Calculated properties

r²SCAN predicts that Sc$_{2}$Co$_{7}$ in #12 has a net moment of 1.16 μB per atom.

r2SCAN with HSE06 band edges gives aluminum at the silicon position (AlSi) in ordered ZnGe$_{0.5}$Si$_{0.5}$N$_{2}$ in #4 (remark: further charges may be stable) a unpaired electrons (charge 0) of 1 and a unpaired electrons (charge -1) of 0.00.

r²SCAN gives RuRh$_{2}$Pd$_{2}$ in #164 a reflectance (450 nm) of 75 %, a reflectance (550 nm) of 78 %, a reflectance (633 nm) of 81 % and a reflectance (650 nm) of 81 %.

r²SCAN gives Pd$_{5}$SbAs in #123 a states at the Fermi level per eV per atom of its element (Pd 4d) of 0.51, a states at the Fermi level per eV per atom of its element (Sb 5s) of 0.11, a states at the Fermi level per eV per atom of its element (Sb 5p) of 0.81, a states at the Fermi level per eV per atom of its element (As 4s) of 0.10 and a states at the Fermi level per eV per atom of its element (As 4p) of 0.60.

r2SCAN+rVV10 predicts that SrZn$_{2}$P$_{2}$(10$\bar{1}$1) grown on BaMg$_{2}$Bi$_{2}$(10$\bar{1}$1) has a work of separation of 0.680 J/m², a shortest distance across of 2.61 Å and an interface dipole of -0.0409 eV.

HISS predicts that neutral hydrogen at an interstitial site (H$_\text{i}$) in Y$_{10}$Sn$_{3}$As$_{3}$ in #189 (32-atom host supercell) has a density of states within about 0.4 eV of the Fermi level of 0.512 states/eV per atom.

r²SCAN predicts that ScVO$_{4}$ (scandium orthovanadate) in #13 (at 12 GPa) (remark: without LO-TO splitting) has a top optical phonon of 901 cm⁻¹. Experimentally, ScVO4 (I41/a) at ambient pressure has a highest zone-centre phonon of 826.1 cm⁻¹ (powder, Raman).

r2SCAN+rVV10 gives Sb$_{2}$Se$_{3}$(100) grown on LaRhO$_{3}$(001) a work of separation of 0.917 J/m², a shortest distance across of 2.18 Å and an interface dipole of 0.195 eV.

PBEsol+DMFT predicts that NbS$_{2}$ (niobium(IV) sulfide) in #194 has a largest lasting moment of a d shell in the paramagnet of 0.255 μB, a largest instantaneous moment of a d shell of 1.694 μB and a mass enhancement of the quasiparticles of 1.142.

r²SCAN gives the (110) surface of BiCu2O4 in I41/a (ending in half a plane of Bi over O, from the bulk band edges) a surface electron affinity of 4.98 eV.

rVV10 predicts that L21 Ni$_{2}$ZrSn has an energy of formation of -0.46 eV per atom.

r2SCAN+rVV10 predicts that ZnBeO$_{2}$ in #33 has a volume of 8.9 Å³ per atom.